Computed values

Task: estimate the DFT-HSE06 result for NaSrB$_{5}$O$_{9}$ (space group P2$_{1}$/c).
Answer: computed E$_{g}$^dir 7.09 eV and computed E$_{g}$^SOC 7.08 eV

Q: What does DFT-HSE06 give for NaMnMoF$_{6}$ (space group P-31c)?
A: The computed E$_{g}$^dir is 4.37 eV.

Experiment gives CuAlTe2 (I-42d) a band gap of 2.06 eV (approximate), a band gap of 2.06 eV (chalcopyrite, 300 K) and a density of 5.5 g/cm³ (chalcopyrite).
Task: estimate the HSEsol result for CuAlTe2 (space group I-42d).
Answer: computed E$_{g}$^dir 2.23 eV, computed E$_{g}$^SOC 2.02 eV, crystal density 5.36 g/cm³ and E$_{hull}$ (compound itself excluded from the hull) -70 meV atom⁻¹

Q: What does DFT-HSE06 give for SrNb$_{2}$S$_{4}$ (space group Pbcm)?
A: The computed E$_{g}$^dir is 1.53 eV and the computed E$_{g}$^SOC is 1.15 eV.

Q: What does r2SCAN+U give for Ba$_{2}$InPuO$_{6}$ (space group I4/m)?
A: The computed E$_{g}$^dir is 1.95 eV and the computed E$_{g}$^SOC is 1.92 eV.

Task: estimate the DFT-HSE06 result for CaSeO3·6H2O (space group R3).
Answer: computed E$_{g}$^dir 6.75 eV and computed E$_{g}$^SOC 6.71 eV

Task: estimate the DFT-HSE06 result for KAlP (space group C2/m).
Answer: computed E$_{g}$^dir 1.83 eV and computed E$_{g}$^SOC 1.11 eV

Task: estimate the r2SCAN+U result for RhTiSbO$_{6}$ (space group P4$_{2}$nm).
Answer: computed E$_{g}$^dir 1.47 eV

Q: What does DFT-HSE06 give for KYHP$_{3}$O$_{10}$ (space group P-1)?
A: The computed E$_{g}$^dir is 7.54 eV and the computed E$_{g}$^SOC is 7.47 eV.

Task: estimate the DFT-HSE06 result for AgZn$_{2}$AlSe$_{4}$ (space group I-42m).
Answer: computed E$_{g}$^dir 2.26 eV

Task: estimate the DFT-HSE06 result for Mg$_{5}$ScS$_{6}$ (space group C2/m).
Answer: computed E$_{g}$^dir 0.95 eV

Task: estimate the DFT-HSE06 result for Cs$_{2}$Pt$_{3}$Po$_{4}$ (space group Fmmm).
Answer: computed E$_{g}$^dir 1.13 eV, computed E$_{g}$^SOC 0.77 eV and computed direct band gap with SOC 0.88 eV

Q: What does DFT-HSE06 give for Rb2MnCl2F4 (space group I4/mmm)?
A: The computed E$_{g}$^dir is 3.35 eV.

Q: What does DFT-HSE06 give for Li4PN3 (space group Cc)?
A: The computed E$_{g}$^dir is 4.06 eV and the computed E$_{g}$^SOC is 3.47 eV.

Task: estimate the DFT-HSE06 result for C$_{20}$H$_{16}$N$_{4}$O$_{16}$Pr$_{2}$ (space group P-1) (remark: 4f levels left out).
Answer: computed E$_{g}$^dir 4.40 eV

Q: What does DFT-HSE06 give for Gd$_{3}$BiO$_{3}$ (space group C2/m)?
A: The computed E$_{g}$^dir is 0.88 eV.

Q: What does DFT-HSE06 give for Rb$_{2}$Cu$_{2}$NiCl$_{6}$ (space group P-1)?
A: The computed E$_{g}$^dir is 3.18 eV.

Q: What does DFT-HSE06 give for Ba3SiO5 (space group I4/mcm)?
A: The computed E$_{g}$^dir is 5.07 eV, the crystal density is 5.76 g/cm³ and the E$_{hull}$ (compound itself excluded from the hull) is -1 meV atom⁻¹.

Q: What does r2SCANh give for Hf3O3N2 (space group Cmcm)?
A: The computed E$_{g}$^dir is 4.64 eV, the computed E$_{g}$^SOC is 4.49 eV, the crystal density is 9.13 g/cm³ and the E$_{hull}$ (compound itself excluded from the hull) is 26 meV atom⁻¹.

Task: estimate the DFT-HSE06 result for Sr2MnNpO6 (space group P21/c).
Answer: computed E$_{g}$^dir 2.33 eV

Task: estimate the DFT-HSE06 result for CsBePuSe$_{3}$ (space group P2$_{1}$/m).
Answer: computed E$_{g}$^dir 2.15 eV

Task: estimate the DFT-HSE06 result for PmMo$_{3}$(BO$_{3}$)$_{4}$ (space group R32) (remark: 4f levels left out).
Answer: computed E$_{g}$^dir 3.99 eV

Q: What does r2SCAN+rVV10 give for monoclinic Cl11La6Rh (space group No. 12)?
A: The computed E$_{g}$^dir is 0.87 eV.

Task: estimate the r2SCAN+rVV10 result for RbCmCl$_{4}$ (space group P-1).
Answer: computed E$_{g}$^dir 4.15 eV

Q: What does r2SCAN+U give for tetragonal GaMgO4V (space group No. 76)?
A: The computed E$_{g}$^dir is 1.71 eV.

Task: estimate the DFT-r2SCAN result for AcTiO$_{3}$Cl (space group C2/m).
Answer: computed E$_{g}$^dir 3.82 eV and computed E$_{g}$^SOC 3.63 eV

Experimentally, TlSe (I4/mcm) has a smallest direct gap of 0.99 eV (in the basal plane, polarised optical measurement).
Q: What does r2SCAN0 give for tetragonal thallium monoselenide (space group I4/mcm)?
A: The computed E$_{g}$^dir is 2.12 eV.

Q: What does DFT-HSE06 give for Cs$_{2}$B$_{12}$Cl$_{12}$ (cesium dodecachlorododecaborate) (space group R-3)?
A: The computed E$_{g}$^dir is 4.43 eV and the computed E$_{g}$^SOC is 4.42 eV.

Task: estimate the DFT-HSE06 result for TaNS (space group P2$_{1}$3).
Answer: computed E$_{g}$^dir 3.09 eV, computed E$_{g}$^SOC 2.37 eV, crystal density 8.89 g/cm³ and E$_{hull}$ (compound itself excluded from the hull) 98 meV atom⁻¹

Q: What does DFT-HSE06 give for Na3BN2 (space group P21/c)?
A: The computed E$_{g}$^dir is 3.04 eV and the computed E$_{g}$^SOC is 2.89 eV.

Q: What does DFT-HSE06 give for ordered WSe$_{0.5}$S$_{1.5}$ (space group Pm)?
A: The computed E$_{g}$^dir is 2.14 eV, the computed E$_{g}$^SOC is 1.39 eV and the computed direct band gap with SOC is 1.78 eV.

Q: What does DFT-r2SCAN give for K$_{3}$Pr$_{2}$SmO$_{6}$ (space group C2/m) (remark: 4f levels left out)?
A: The computed E$_{g}$^dir is 4.15 eV.